Simulation summary

According to DFT (r2SCAN), MgRhAuIn in P4mm has an intensity reflection coefficient at 450 nm of 42 %, an intensity reflection coefficient at 550 nm of 53 %, an intensity reflection coefficient at 633 nm of 68 % and an intensity reflection coefficient at 650 nm of 69 %.
According to r2SCAN+rVV10 with HSE06 band edges, a La$_{2}$Si$_{2}$O$_{7}$(001) (P2$_{1}$/c)/TlI(010) (Cmcm) heterostructure, coincidence cell 2 has a barrier height for holes going from La$_{2}$Si$_{2}$O$_{7}$ to TlI of -2.55 eV and a barrier height for electrons going from TlI to La$_{2}$Si$_{2}$O$_{7}$ of 2.15 eV.
According to r2SCAN+rVV10, Au$_{3}$SnBi$_{2}$ in Cmcm has a modulus of rigidity of 20.4 GPa, a Young's modulus E of 57.0 GPa, a transverse contraction ratio of 0.40, a mass density of 12.8 g/cm^3, an inverse volume compressibility of 90.9 GPa and a universal anisotropy index A^U of 1.3.
At the DFT (r2SCAN) level, Rh$_{6}$B$_{3}$As in P2$_{1}$/m shows a Bader partial charge averaged over Rh sites of -0.09 e, a Bader partial charge averaged over B sites of 0.14 e and a Bader partial charge averaged over As sites of 0.11 e.
At the DFT (r2SCAN) level, K$_{2}$Cu$_{2}$NpS$_{4}$ in C2/m shows an energy above the hull (EAH) of 0.0 meV atom⁻¹, an atomization energy per atom of 4.19 eV atom⁻¹, a mass density of 4.73 g/cm^3 and a formation energy E$_{f}$ calculated with spin–orbit coupling (SOC) of -1.334 eV atom⁻¹.
According to EAM (force field), Pd3AuCu in C2/c has a VRH shear modulus G of 42.86 GPa, a Young's modulus (Voigt–Reuss–Hill average) of 118.7 GPa, an isotropic Poisson ratio (VRH) of 0.385, a v$_{L}$ (polycrystal) of 4.178 km s⁻¹, a transverse acoustic velocity v$_{T}$ in polycrystalline form of 1.807 km s⁻¹ and a Debye temperature from elastic constants of 248.2 K.
At the HSE06 with spin-orbit coupling level, ordered Sn$_{0.025}$Ge$_{0.625}$Si$_{0.35}$ in P$\bar{4}$ shows a minimum direct gap minus fundamental gap from HSE06 with spin-orbit coupling of 0.00 eV and a HSE06 band gap reduction due to spin-orbit coupling of 0.08 eV.
According to DFT (r2SCAN), BaCaGa2Si2 in P63/mmc has a modulus of rigidity of 44.2 GPa, a Young's modulus E of 105 GPa, a transverse contraction ratio of 0.19, a mass density of 4.29 g/cm^3, an inverse volume compressibility of 53.4 GPa and a universal anisotropy index A^U of 0.28.
At the hybrid DFT (HSE06) level, Ba$_{4}$AlAs$_{4}$ in P4$_{2}$/nmc shows a theoretical energy gap of 0.00 eV.
According to hybrid DFT (HSE06), C$_{12}$H$_{11}$ClO in Cc has a theoretical minimum direct band gap of 2.89 eV and a theoretical band gap with SOC of 2.89 eV.
At the DFT (r2SCAN) level, Mn$_{2}$Pd$_{8}$Zn in C2/m shows a principal EFG component V$_{zz}$ at the Mn site of -1.21 ×10²¹ V/m², a η$_{Q}$(Mn) of 0.25, an absolute value of eQV_zz/h at the manganese nucleus of 9.67 MHz, a maximum manganese nuclear quadrupole resonance (NQR) frequency of 2.87 MHz, a principal EFG component V$_{zz}$ at the Zn site of -0.99 ×10²¹ V/m² and a η$_{Q}$(Zn) of 0.59.
At the r2SCAN+U level, a NaFe(SO$_{4}$)F·2H$_{2}$O(100) slab in P2$_{1}$/m (top layer 2 H, then Na) shows a surface energy per unit area of 0.31 J m-2.
At the DFT (r2SCAN) level, CrHf$_{2}$S$_{4}$ in C2/m shows a principal EFG component V$_{zz}$ at the Cr site of -1.13 ×10²¹ V/m², a η$_{Q}$(Cr) of 0.65, an absolute value of eQV_zz/h at the chromium nucleus of 4.10 MHz, a maximum chromium nuclear quadrupole resonance (NQR) frequency of 2.19 MHz, a principal EFG component V$_{zz}$ at the Hf site of -7.58 ×10²¹ V/m² and a η$_{Q}$(Hf) of 0.15.
According to a learned potential, quasi-harmonic to first order, on a structure that the potential relaxed and DFT didn't, TaMoB2 in Amm2 has a MLIP-predicted CLTE at T = 300 K, averaged over the three axes of 5.4 ppm/°C, a MLIP-predicted mean CLTE, 300 K to 1000 K of 6.5 ppm/°C, a thermodynamic Grüneisen parameter at 300 K computed with a machine-learned interatomic potential of 1.71, a (∂P/∂T)_V at 300 K from a machine-learned interatomic potential of 4.90 MPa/K, a linear thermal expansion coefficient along the a axis at 300 K from a machine-learning potential of 4.7 ppm/°C and a linear thermal expansivity parallel to b at T = 300 K (machine-learned force field) of 6.8 ppm/°C.
According to r2SCAN with HSE06 band edges, K on Ba's site in BaZrO3 in R-3c (in the growth that favours it most) (remark: further charges may be stable) has an E$_{f}$(q = -1, E$_{F}$ = E$_{VBM}$) of 1.66 eV.
At the DFT (r2SCAN) level, TaPdPt$_{4}$ in C2/m shows an intensity reflection coefficient at 450 nm of 59 %, an intensity reflection coefficient at 550 nm of 58 %, an intensity reflection coefficient at 633 nm of 59 % and an intensity reflection coefficient at 650 nm of 59 %.
At the DFT (r2SCAN) level, Y6Rh2O in P21/c shows a magnetization of 0.028 T and a spin polarization at the Fermi level of 4 %.
According to DFT (r2SCAN), Ca3Th2PuN6 in C2/m has an energy above the hull (EAH) of 21 meV atom⁻¹, an atomization energy per atom of 5.73 eV atom⁻¹, a mass density of 7.76 g/cm^3 and a formation energy E$_{f}$ calculated with spin–orbit coupling (SOC) of -1.569 eV atom⁻¹.
At the DFT (r2SCAN) level, a Ba$_{3}$GeO$_{5}$(101) slab in I4/mcm (top layer a half-occupied layer of O, then O and Ba) shows a surface energy per unit area of 0.72 J m-2.
According to DFT (r2SCAN), Ag$_{3}$InF$_{7}$ in Cm has a Bader partial charge averaged over Ag sites of 0.98 e, a Bader partial charge averaged over In sites of 2.20 e and a Bader partial charge averaged over F sites of -0.73 e.
According to DFT (r2SCAN), LaY$_{7}$Sc$_{2}$ in Immm has a largest local spin moment inside an integration sphere of 0.36 μB.
According to GW (G₀W₀@r2SCAN), InS in I4/mmm has a theoretical energy gap of 0.71 eV. In the lab, InS (orthorhombic, Pnnm) shows a band gap of 2.11 eV (single crystal, 10 K, optical absorption).
At the DFT (r2SCAN) level, SrYCuS3 in P21/m (at 300 K) shows a cutoff frequency for 50% of the phonon heat transport of 46 1/cm and a cutoff frequency for 90% of the phonon heat transport of 136 1/cm.
At the DFT (r2SCAN) level, Zr$_{2}$AlGe$_{3}$ in Amm2 shows a B$_{0}$ of 116 GPa.
According to r2SCAN+rVV10, a Rb$_{5}$GeP$_{3}$(100) slab in Pnma (top layer Rb, then Rb and P) has a Δz of surface Rb (positive away from the slab center) of -0.34 Å.
According to DFT (r2SCAN), BaAuIn$_{2}$Ge in I4mm has a formation energy of -0.60 eV atom⁻¹.
According to DFT (r2SCAN), Mn3Ni2 in P4/mmm has a real dielectric function ε$_{1}$(633 nm) of -2.2 and an imaginary dielectric function ε$_{2}$(633 nm) of 14.
At the DD-RSH-CAM level, interstitial H in TiSn9O20 in C2/m (remark: further charges may be stable) shows a (+/0) donor level above the valence band of 3.67 eV.
At the DFT (r2SCAN) level, Mn4CoIrSi2 in P-4m2 shows a m(Co) of 1.39 μB and a m(Ir) of 0.03 μB.
At the optB88-vdW level, Mg$_{2}$In in P$\bar{6}$2m (remark: doubtful: it includes the strain energy of another functional's geometry) shows a formation energy of -0.10 eV atom⁻¹.
According to MACE-MPA-0 (machine-learned potential), VAl$_{2}$F$_{4}$ in I4/mmm (using the VTl$_{2}$F$_{4}$ cell parameters) has a min. optical phonon freq. at Γ (imag. as negative) of -153.6 1/cm.
According to r2SCAN+U+rVV10, Li$_{3}$MnBr$_{6}$ in P2$_{1}$/c has an energy above the hull (EAH) of 77 meV atom⁻¹ and a mass density of 3.86 g/cm^3.